## orthorhombic CaPtGe₂ (Immm, No. 71), holes in the valence band
r2SCAN+SOC results
remark: The undoped crystal's own electrons and holes change the coefficient by 10 μV/K or more up to 10²¹ per cm³ at 300 K, up to 10²¹ at 600 K and up to 10²¹ at 900 K, and the second set's often at heavier doping and lower temperature too. Those values, of which some even have their sign reversed, hang on the overlap, and on giving electrons and holes the same relaxation time. HSE06 gives these bands no gap
Seebeck coefficient at 600 K and a carrier concentration of 1e+18 cm⁻³: -11 uV/K
Seebeck coefficient at 600 K and a carrier concentration of 1e+19 cm⁻³: -11 uV/K
Seebeck coefficient at 600 K and a carrier concentration of 1e+20 cm⁻³: -11 uV/K
Seebeck coefficient at 600 K and a carrier concentration of 1e+21 cm⁻³: -14 uV/K

## trigonal SrGeTeO₆ (P312, No. 149)
HSE06+BSE results
E_b (lowest direct exciton): 1.263 eV
E_opt (first bright exciton): 4.572 eV
refractive index at λ = 589 nm from the Bethe–Salpeter equation: 1.873

## Gd3AlC (Pm-3m), -1.2% biaxial strain in the (001) plane
HSE06 results
lowest Γ-point phonon frequency excluding acoustic modes (imaginary reported as negative): 65.18 1/cm

## Nb₀.₇₅Mo₀.₂₅Pt (Pmma, No. 51), disordered solid solution
r2SCAN results
heat of mixing: -12.2 meV atom⁻¹
regular solution parameter Ω: -0.131 eV per shared site
net spin magnetic moment per atom: 0.00 μB/atom
density: 15.04 g/cc
volume expansion relative to Vegard's rule: -0.4 %

## TiC (100) covered by YPt₃ (100)
r2SCAN+rVV10 results
work of separation W_sep: 3.20 J/m^2
minimum interfacial distance: 2.03 Å
work function difference (YPt₃ minus TiC): 0.598 eV

## inverse Heusler Mn₂FeGa (F4̄3m, No. 216)
HSE06 results
remark: doubtful
volume per atom: 15.4 Å³ per atom

## orthorhombic C₅H₂AgN₅ (Pna2₁, No. 33)
r2SCAN+rVV10 results
volume per atom: 10.9 Å³ per atom
expt.: volume 11.44 Å³/atom (293 K, diffraction)

## tetragonal Sc₄Rh₃Al (P4/mmm, No. 123)
r2SCAN results
bandwidth of hyperbolic dispersion: 0.00 eV
average interband ε₂ between 800 and 2500 nm: 39

## tetragonal ScMgCo (I4mm, No. 107)
r2SCAN results
average interband ε₂ between 800 and 2500 nm: 28

## tetragonal RuSn₂ (I4/mcm, No. 140)
r2SCAN results
density of states within about 0.2 eV of the Fermi energy: 0.602 states/eV per atom

## hexagonal MnFeAs (P6̄2m, No. 189)
r2SCAN results
modulus of rigidity: 47.7 GPa
E-modulus: 120 GPa
Poisson's ratio: 0.26
density: 7.26 g/cc
hydrostatic bulk modulus: 83.9 GPa
universal anisotropy: 0.04

## (1 0 0) monoclinic SrPd₃Bi₂ surface (C2/m, No. 12)
r2SCAN+rVV10 results
surface energy σ: 0.80 J/m^2

## spinel Er₂MgSe₄, H interstitial defect
r2SCAN+rVV10, against HSE06's band edges results
remark: 4f levels left out
depth of the deepest CTL from the closest band edge: 0.82 eV
donor transition level below the conduction band minimum: 0.82 eV
acceptor ionisation energy (E_A − E_V): 1.37 eV

## W₂B (211) covered by Mo₂N (100)
r2SCAN+rVV10 results
work of separation W_sep: 4.49 J/m^2
minimum interfacial distance: 2.09 Å
work function difference (Mo₂N minus W₂B): -0.865 eV

## ZrPtZn (P-62m)
r2SCAN results
remark: metallic, and in good metals electrons carry most of the heat
ratio of bulk to shear moduli (K/G): 3.25
v_l: 4.48 km s⁻¹
shear-wave speed c_s: 2.09 km s⁻¹
average elastic wave velocity v_m: 2.36 km s⁻¹
Debye temperature θ_D: 271 K
theoretical minimum κ_L: 0.72 W/(m·K)

## monoclinic Ba₂SrPt₂ (C2/m, No. 12)
r2SCAN results
volume per atom: 34.6 Å³ per atom

## hexagonal MgCN₂ (P6₃/mmc, No. 194), ε_[11̄00] = -1.2%, uniaxial
HSE06+BSE results
E_b (lowest direct exciton): 1.228 eV
refractive index at λ = 589 nm from the Bethe–Salpeter equation: 1.931

## tetragonal LaCu₄Au₈ (I4/mmm, No. 139)
r2SCAN results
worst-axis resistivity scaling figure of merit ρ_0 × λ: 21.4 ×10⁻¹⁶ Ω m²

## Li5BiO (P21/c)
r2SCAN results
density: 3.55 g/cc
decomposition energy (negative if stable): 77 meV atom⁻¹
energy of cohesion: 2.99 eV atom⁻¹

## YMg₂ Laves phase
r2SCAN results
percentage change in lattice constant a for a volume change of 1%: 0.33
percent c-axis strain at 1% volumetric strain: 0.33

## orthorhombic Ga₂S₃ (Imm2, No. 44), at 300 kelvin
r2SCAN results
phonon frequency below which 50% of the heat is carried: 57 1/cm
phonon frequency below which 90% of the heat is carried: 121 1/cm

## triclinic C₂₂H₂₈Br₂N₄O₂PdS₂ (P1̄, No. 2)
r2SCAN+rVV10 shifted to the HSE06 gap results
589 nm refractive index along an indicatrix axis inclined at 32° to a: 1.67
refractive index n at 61° from [010] (λ = 589 nm): 2.01
n at 589 nm along the indicatrix axis 24° from the crystallographic c axis: 2.06

## Au4In3SnSb4 (Cm)
r2SCAN results
density of states within about 0.4 eV of the Fermi energy: 0.341 states/eV per atom

## tetragonal NdTeCl (P4/nmm, No. 129), at 300 kelvin
r2SCAN+rVV10 results
κ_lat: 4.4 W/(m·K)
κ_L (isotopically pure): 4.5 W/(m·K)
phonon thermal conductivity for a grain size of 100 nm: 3.5 W/(m·K)
lattice thermal diffusivity: 3.0 mm²/s
volumetric heat capacity at constant volume: 1.47 MJ/(m³ K)
heat-capacity-weighted anharmonic linewidth-to-frequency ratio in percent: 1.7